Computed values

| formula | space group | theory | remark | result | lab value |
|---|---|---|---|---|---|
| divanadium carbide (V2C) | P-3m1 | DFT-PBEsol | - | e-ph-limited resistivity at 300 K, minimised over current direction 27.22 μΩ·cm; ratio of the largest to the smallest principal resistivity 1.13; electron-phonon resistivity at 77 K in the Ziman approximation 2.80 μΩ·cm; temperature coefficient of the phonon-limited resistivity at 300 K 0.425 % per K; Drude scattering time τ at 300 K 25.8 fs; PBEsol plasma energy 2.54 eV | - |
| La4SbAs3 | Pm-3m | DFT-PBEsol | - | G_VRH 38.40 GPa; Hill-averaged Young's modulus 96.69 GPa; highest phonon frequency at q = 0 for the cell used in the calculation 169.6 cm^-1; energy of mixing ΔE_mix (reference states: LaSb and LaAs, both in space group Fm-3m) 36.91 meV/atom; ν (Hill average) 0.259; polycrystalline longitudinal elastic wave velocity vl 4.337 km/s | - |
| strontium chromium fluoride (SrCrF4) | C2/c | r²SCAN+U | - | local magnetic moment on Cr 3.09 μB | - |
| thallium plutonium tin telluride (Tl3Pu2SnTe6) | C2/m | DFT-HSE06 | - | computed Eg 0.00 eV | - |
| Ag-Ga-Al compound AgGa2Al3 | C2/m | DFT-r2SCAN | - | second-order elastic constant C44 29.6 GPa; second-order elastic constant C55 28.1 GPa; second-order elastic constant C66 8.9 GPa; second-order elastic constant C15 0.3 GPa; second-order elastic constant C25 0.6 GPa; second-order elastic constant C35 -2.9 GPa | - |
| Ba2SnO2Se2 | I4/mmm | DFT-r2SCAN | - | mean force-constant self-term for Ba 96 N/m; mean force-constant self-term for Sn 192 N/m; mean force-constant self-term for O 78 N/m; mean force-constant self-term for Se 99 N/m | - |
| antifluorite potassium oxide | - | vdW-DF2 | - | volume 23.0 Å3/atom | volume = 22.22 Å³/atom (diffraction) |
| La6Sn2AsSe3 | C2/m | r²SCAN+rVV10 | - | real part ε1 of the complex permittivity for 633 nm light 5.3; imaginary permittivity ε″ at 633 nm 7.6 | - |
| La-Au-Zn compound LaAuZn | Pnma | DFT-r2SCAN | - | 5d orbital population per La atom (occupied states) 2.5; band center ε_5d − EF of occupied La states -2.33 eV; 4f orbital population per La atom (occupied states) 0.2; band center ε_4f − EF of occupied La states -1.78 eV; 5d orbital population per Au atom (occupied states) 9.6; band center ε_5d − EF of occupied Au states -4.96 eV | - |
| Ba2GeS4 | Pnma | r²SCAN+rVV10 | without LO-TO splitting | top zone-centre optical mode 430 cm^-1 | - |
| palladium selenide (Pd3Se4) | R-3m | r²SCAN+rVV10 | - | volume 19.5 Å3/atom | - |
| Li2ScIO6 | R3 | DFT-r2SCAN | - | Vzz(Sc) -0.31 ×10²¹ V/m²; (Vxx − Vyy)/Vzz at the Sc site 0.00; absolute value of the nuclear quadrupole coupling constant of scandium 1.66 MHz; highest Sc NQR frequency 0.355 MHz; Vzz(I) -0.99 ×10²¹ V/m²; (Vxx − Vyy)/Vzz at the I site 0.00 | - |